Formula, Symmetry, Functional, Remark, Formation energy [eV per atom], lab value
tetragonal HgLi2Tl, No. 123, r²SCAN+rVV10, -, -0.31, -
tetragonal Cu2Ni3Ti, No. 123, DFT (r2SCAN), -, -0.16, -
triclinic Br6PdSe2, No. 2, r²SCAN+D3(BJ), -, -0.43, -
Li2HfTiPt2Ga2, P-4m2, DFT (r2SCAN), -, -0.88, -
hexagonal CaCuP, No. 194, DFT-PBEsol, -, -0.90, -
tetragonal FeNi2Y3, No. 123, hybrid DFT (HSE06), -, -0.03, -
Cd3Ga2Se6, R3, r²SCAN+rVV10, -, -0.68, -
tetragonal dimolybdenum nitride, -, DFT (r2SCAN), -, -0.32, "formation enthalpy = -81.89 kJ/mol (powder, 298 K, combustion calorimetry)"
La2FeSi, R3m, r²SCAN+rVV10, -, -0.29, -
ZrVO4, I41/a, DFT (r2SCAN), -, -3.15, -
Be4CdTe5, I-4m2, TPSS, -, -0.34, -
zinc-blende beryllium selenide, No. 216, HSE06+D3, -, -0.93, -
tetragonal Co2NNiPt, No. 123, DFT (r2SCAN), -, -0.02, -
Mo6ZnSi, Pm-3, rev-vdW-DF2, -, -0.15, -
tetragonal AuMgZn2, No. 123, DFT-PBEsol, -, -0.25, -
tetragonal Cr4Ir5V, No. 123, vdW-DF-C09, doubtful: it includes the strain energy of another functional's geometry, -0.26, -